formula; symmetry; case; theory; result; observed
CuAgAs₂O₆; C2/c; -; r²SCAN; "constant-volume heat capacity at 50 K 59 J/(mol K); constant-volume heat capacity at 100 K 107 J/(mol K); constant-volume heat capacity at 200 K 162 J/(mol K); constant-volume heat capacity at 298 K 193 J/(mol K); constant-volume heat capacity at 600 K 230 J/(mol K); constant-volume heat capacity at 1000 K 242 J/(mol K)"; -
Sr3B2N4; Pm-3m; -; r²SCAN; "entropy of lattice vibrations at 50 K 22.5 J/(mol K); entropy of lattice vibrations at 100 K 71.1 J/(mol K); entropy of lattice vibrations at 200 K 156.6 J/(mol K); entropy of lattice vibrations at 298 K 218.7 J/(mol K); entropy of lattice vibrations at 600 K 347.4 J/(mol K); entropy of lattice vibrations at 1000 K 451.8 J/(mol K)"; -
RhHfY; Imma; -; r²SCAN; "convex hull distance ΔE_hull 84 meV per atom; crystal binding energy relative to isolated atoms 5.90 eV per atom; D(EF) 0.79 per eV per atom; bare electronic specific heat coefficient γ 5.58 mJ/(mol K²); D_calc 9.67 g/cm3; formation enthalpy with spin-orbit coupling -0.593 eV per atom"; -
orthorhombic CaTiO3; Pnma; -; PBEsol, harmonic, at constant volume; vibrational heat capacity at 298 K from PBEsol harmonic phonon calculations 98.5 J/(mol K); heat capacity = 97.65 J/(mol K) (298 K)
Co₃Ta; I4/mmm; -; PBEsol+DMFT; γ 30.960 mJ/(mol K²); -
PdBaP; P6₃/mmc; -; r²SCAN; entropy at 298.15 K 119.94 J/(mol K); -
ZnMn₆GeN₂; P4/mmm; -; r²SCAN, harmonic; "S_vib(298 K, r2SCAN) 280 J/(mol K); highest optical phonon frequency at the Gamma point calculated with r2SCAN without LO/TO splitting 646 cm-1; largest imaginary phonon frequency (r2SCAN, given as negative, 0 if none) 0 cm-1; minimum optical phonon frequency at q = 0 (r2SCAN, imaginary given as negative) 113 cm-1; mean phonon wavenumber at the r²SCAN level 244 cm-1; r2SCAN zero-point vibrational energy 45.3 meV per atom"; -
Ba6MgGa2; Immm; -; r²SCAN; "convex hull distance ΔE_hull 25 meV per atom; crystal binding energy relative to isolated atoms 2.40 eV per atom; D(EF) 0.72 per eV per atom; bare electronic specific heat coefficient γ 15.30 mJ/(mol K²); D_calc 3.93 g/cm3"; -
TiRuNiAl; P4mm; -; GGA-PBEsol; "lowest zone-center optical phonon frequency (negative if imaginary) 171.7 cm-1; average linear thermal expansion coefficient at 300 K 8.522 ppm/K; basal-plane linear expansion coefficient α⊥ at 300 K 6.563 ppm/K; linear thermal expansion coefficient parallel to the c axis at 300 K 12.44 ppm/K; overall Grueneisen parameter (T = 300 K) 1.765; isobaric heat capacity Cp at T = 300 K 92.48 J/(mol K)"; -
Au₂PdCa; P4/mmm; -; r²SCAN; "convex hull distance ΔE_hull 43 meV per atom; crystal binding energy relative to isolated atoms 3.87 eV per atom; D(EF) 0.23 per eV per atom; bare electronic specific heat coefficient γ 2.16 mJ/(mol K²); D_calc 12.17 g/cm3; formation enthalpy with spin-orbit coupling -0.617 eV per atom"; -
Ag3SbO4; P41; element: Ag; r²SCAN, harmonic; "ratio of the frequencies just above and just below the lowest phonon gap in r2SCAN (1 for a gapless spectrum) 1.02; r2SCAN zero-point vibrational energy 49.5 meV per atom; S_vib(298 K, r2SCAN) 245.6 J/(mol K); r2SCAN Ag-projected mean phonon frequency ⟨ω⟩ 86 cm-1; r²SCAN average force constant of silver 72 N/m"; -
CsCl-type NpAs; Pm3̄m; -; r²SCAN; "convex hull distance ΔE_hull 357 meV per atom; crystal binding energy relative to isolated atoms 4.64 eV per atom; D(EF) 0.89 per eV per atom; bare electronic specific heat coefficient γ 4.22 mJ/(mol K²); D_calc 11.27 g/cm3; formation enthalpy with spin-orbit coupling -0.977 eV per atom"; -
La2CoSi3; P6/mmm; -; r²SCAN; "convex hull distance ΔE_hull 0.0 meV per atom; crystal binding energy relative to isolated atoms 5.17 eV per atom; D(EF) 0.51 per eV per atom; bare electronic specific heat coefficient γ 7.14 mJ/(mol K²); D_calc 5.53 g/cm3"; -
Ti2Ni5Cu; I4/mmm; -; r²SCAN; "convex hull distance ΔE_hull 95 meV per atom; crystal binding energy relative to isolated atoms 4.88 eV per atom; D(EF) 1.20 per eV per atom; bare electronic specific heat coefficient γ 22.56 mJ/(mol K²); D_calc 8.08 g/cm3"; -
PtMg₃; P6₃/mmc; -; r²SCAN; "convex hull distance ΔE_hull 17 meV per atom; crystal binding energy relative to isolated atoms 3.31 eV per atom; D(EF) 0.48 per eV per atom; bare electronic specific heat coefficient γ 4.48 mJ/(mol K²); D_calc 5.88 g/cm3; formation enthalpy with spin-orbit coupling -0.588 eV per atom"; PtMg3 (P63cm): formation enthalpy = -215.6 kJ/mol, or -0.5586 eV/atom (powder, 298 K, solution calorimetry)
FeSnAl; I4mm; on the lattice of FeGaAl; PBEsol+DMFT; γ 14.568 mJ/(mol K²); -
Ru₂Nd₂O₇; Fd3̄m; -; r²SCAN; "constant-volume heat capacity at 50 K 34 J/(mol K); constant-volume heat capacity at 100 K 87 J/(mol K); constant-volume heat capacity at 200 K 173 J/(mol K); constant-volume heat capacity at 298 K 216 J/(mol K); constant-volume heat capacity at 600 K 257 J/(mol K); constant-volume heat capacity at 1000 K 268 J/(mol K)"; -
C₄H₁₄F₂N₂O₁₀P₂U₂; P1̄; -; r²SCAN+rVV10; "entropy of lattice vibrations at 50 K 58 J/(mol K); entropy of lattice vibrations at 100 K 155 J/(mol K); entropy of lattice vibrations at 200 K 335 J/(mol K); entropy of lattice vibrations at 298 K 479 J/(mol K); entropy of lattice vibrations at 600 K 835 J/(mol K); entropy of lattice vibrations at 1000 K 1177 J/(mol K)"; -
In₄Ni₃; C2/m; -; r²SCAN; "convex hull distance ΔE_hull 89 meV per atom; crystal binding energy relative to isolated atoms 3.50 eV per atom; D(EF) 0.48 per eV per atom; bare electronic specific heat coefficient γ 7.98 mJ/(mol K²); D_calc 8.43 g/cm3"; -
Co₁₂Ce₂P₇; P6̄; -; r²SCAN; "convex hull distance ΔE_hull 2 meV per atom; crystal binding energy relative to isolated atoms 4.91 eV per atom; D(EF) 0.43 per eV per atom; bare electronic specific heat coefficient γ 21.2 mJ/(mol K²); D_calc 7.88 g/cm3"; -
Cu2ZnGeO4; I-42d; -; r²SCAN, harmonic, at constant volume; constant-volume heat capacity at 298 K (r2SCAN, harmonic approximation) 153.6 J/(mol K); -
GaEr₃S₆; Cmc2₁; -; r²SCAN; "constant-volume heat capacity at 50 K 63 J/(mol K); constant-volume heat capacity at 100 K 137 J/(mol K); constant-volume heat capacity at 200 K 206 J/(mol K); constant-volume heat capacity at 298 K 228 J/(mol K); constant-volume heat capacity at 600 K 244 J/(mol K); constant-volume heat capacity at 1000 K 247 J/(mol K)"; -
ZrScLaBaO₆; C2/m; -; r²SCAN, harmonic, at constant volume; constant-volume heat capacity at 298 K (r2SCAN, harmonic approximation) 205 J/(mol K); -
Zn₈NiSc₃; R3m; -; r²SCAN; "convex hull distance ΔE_hull 69 meV per atom; crystal binding energy relative to isolated atoms 2.68 eV per atom; D(EF) 0.50 per eV per atom; bare electronic specific heat coefficient γ 14.2 mJ/(mol K²); D_calc 6.37 g/cm3"; -